Computed values

crystal & symmetry & case & lab value & method & V/N [Å^3/atom] \\
\hline
CdHg$_{3}$S$_{4}$ & #215 & - & - & DFT-LDA & 24 \\
CaNi$_{3}$SiB & #191 & - & - & r2SCAN meta-GGA & 12 \\
WHfO$_{4}$ & #13 & - & - & DFT (PBEsol) & 12 \\
Te$_{2}$Cl & #12 & - & - & r²SCAN+rVV10 & 32 \\
AuAg & #123 & - & - & DFT (PBEsol) & 17 \\
MgRu2Si2 & I4/mmm & - & - & r2SCAN meta-GGA & 16 \\
AlB2-type YB2 & P6/mmm & +1% uniaxial strain along [11-20] & unstrained YB2 (P6/mmm): volume = 12.12 Å³/atom (diffraction) & MACE-MPA-0 (machine-learned potential) & 12 \\
Ag$_{3}$O & #162 & - & volume = 15.16 Å³/atom (diffraction) & r²SCAN+rVV10 & 15 \\
Pt$_{3}$O$_{6}$(NO$_{2}$)(NO$_{3}$) & #149 & - & - & r²SCAN+D4 & 14 \\
Nb$_{3}$TaN$_{4}$ & #187 & - & - & PET-OMat-S (machine-learned potential) & 11 \\
GdIr$_{2}$Be$_{2}$ & #139 & - & - & r2SCAN meta-GGA & 15 \\
C & #227 & - & volume = 5.67 Å³/atom (323 K, diffraction) & MEAM (force field) & 6 \\